Computed values

As measured, unstrained TiGe2 (Fddd) has a volume of 15.97 Å³/atom (diffraction). At the hybrid DFT (HSE06) level, TiSi2-type titanium digermanide (under uniaxial strain of +3% in the [100] direction) shows a volume of 16 Å³/atom.

At the DFT (LDA) level, Cd2HgSTe2 in Imm2 shows a volume of 30 Å³/atom.

According to MS2, AlCr₂Mo in #225 (remark: doubtful) has a volume of 14 Å³/atom.

At the DFT (r2SCAN) level, ZrReSi in P-62m shows a volume of 16 Å³/atom.

According to DFT (r2SCAN), Sc₃SeTe₂ in #71 has a volume of 24 Å³/atom.

At the hybrid DFT (HSE06) level, Co₇Fe₂Mn₅ in #123 (remark: doubtful: the cell isn't fully relaxed) shows a volume of 13 Å³/atom.

At the rVV10 level, PtSnS₂Te₂ in #10 (under uniaxial strain of -1.2% in the [100] direction) (remark: doubtful: it relaxed to a cell whose proportions differ from the given one's by over 8%) shows a volume of 26 Å³/atom.

According to DFT (PBEsol), Sr2RhCoSi2 in P-4m2 has a volume of 23 Å³/atom.

According to rev-vdW-DF2, CdSbO₂F in #11 (under uniaxial strain of -2% in the [010] direction) has a volume of 16 Å³/atom.

According to DFT (r2SCAN), a randomly substituted solid solution of Cu₀.₈₇₅Ag₀.₁₂₅GaSe₂ in #122 has a volume of 22 Å³/atom.

According to r2SCAN+rVV10, NaCsSiS₃ in #2 has a volume of 27 Å³/atom.

At the MACE-MPA-0 (machine-learned potential) level, Mg2Nb2O7 in C2/m shows a volume of 14 Å³/atom.